Simulation summary

## Ba4InSbO8 (Cmmm, no. 65), electron transport
r²SCAN+SOC results
S at carrier concentration 1e+18 cm⁻³ and T = 900 K: -528 μV/K
S at carrier concentration 1e+19 cm⁻³ and T = 900 K: -331 μV/K
S at carrier concentration 1e+20 cm⁻³ and T = 900 K: -153 μV/K

## Ni5Zn4Ga (P4/mmm, no. 123)
r2SCAN meta-GGA results
Ga-site V_zz: -2.76 ×10²¹ V/m²
Ga quadrupolar asymmetry parameter η_Q: 0.00
Ga quadrupolar coupling constant C_Q (absolute value): 11.4 MHz
highest nuclear quadrupole resonance frequency of gallium: 5.71 MHz

## orthorhombic antiperovskite Ca3SiO (Pnma, no. 62), B at the Si position (BSi), at the chemical potential limit most favorable to the defect
r²SCAN with HSE06 band edges results
defect formation energy at the valence band maximum (q = +1): 2.36 eV
defect formation energy at the valence band maximum (q = 0): 2.19 eV
defect formation energy at the valence band maximum (q = -1): 2.37 eV

## ScHfPd4 (C2/m, no. 12)
r2SCAN meta-GGA results
imaginary part of the interband dielectric function at 3 eV: 11
imaginary part of the interband dielectric function at 5 eV: 12

## KSrNbMoO6 (Fddd, no. 70), double counting: following, bands: r2scan, kelvin: 600
r²SCAN+DMFT at 600 K results
smaller of the magnetic-ion shares of the valence and conduction band edge states in DMFT, taken as 0 when no gap exists or a wide band sets it: 0.00 %

## Zr6PdZn (I4/mmm)
PBEsol with the coupling to phonons results
electronic heat capacity coefficient γ_el: 16.32 mJ/(mol K²)

## BaSiN2 (Cmce, no. 64)
GW (G0W0 from r²SCAN) results
calculated band gap: 4.61 eV
experiment: band gap = 4.1 eV (powder, diffuse reflectance)

## C17H19ClN2Ti (P-1, no. 2)
r²SCAN+rVV10 results
Ti-site V_zz: -2.84 ×10²¹ V/m²
Ti quadrupolar asymmetry parameter η_Q: 0.18
Ti quadrupolar coupling constant C_Q (absolute value): 17.0 MHz
highest nuclear quadrupole resonance frequency of titanium: 3.62 MHz
Cl-site V_zz: 6.81 ×10²¹ V/m²
Cl quadrupolar asymmetry parameter η_Q: 0.78

## 2H-WSe2, Si at the Se position (SiSe)
r²SCAN+rVV10 with HSE06 band edges results
PL FWHM (300 K, electron capture, initial charge 0): 0.27 eV

## Ti2VW (F-43m, no. 216)
r2SCAN meta-GGA results
absorption cross section per unit volume of a small sphere in water from 400 to 700 nm: 13 μm²/μm³
absorption cross section per unit volume of a small sphere in water from 700 to 1350 nm: 5.0 μm²/μm³

## Pd2B (Pnnm)
r2SCAN meta-GGA results
avg. on-site spring constant k of Pd: 152 N/m
avg. on-site spring constant k of B: 172 N/m

## Sr7SiN6 (Pbcn, no. 60)
r2SCAN meta-GGA results
average net Bader charge per Sr atom: 1.38 e
average net Bader charge per Si atom: 3.02 e
average net Bader charge per N atom: -2.12 e

## GaAl4N2P3 (I-4m2), +1.6% biaxial strain in the (001) plane, other dimensions held
r2SCAN meta-GGA results
ΔE vs. the undeformed cell: 6.946 meV per atom
average of the two in-plane principal stresses (tension taken as positive): 4.275 GPa

## Tl2LaNpS4 (P2/m, no. 10)
r²SCAN+rVV10 results
net magnetic moment μ: 0.00 Bohr magnetons per atom

## TiNbNiAu (P4mm, no. 99)
r2SCAN meta-GGA results
single-crystal elastic constant C11: 248 GPa
single-crystal elastic constant C12: 154 GPa
single-crystal elastic constant C13: 139 GPa
single-crystal elastic constant C33: 257 GPa
single-crystal elastic constant C44: 95.0 GPa
single-crystal elastic constant C66: 92.3 GPa

## Ru5Pt (P-62m, no. 189), Au at the Ru position (AuRu) (next to 3 Pt and 9 Ru), 1/30 substitution
DFT (PBEsol) results
density of electronic states g(E) within roughly 0.4 eV on either side of the Fermi level: 0.964 states/eV per atom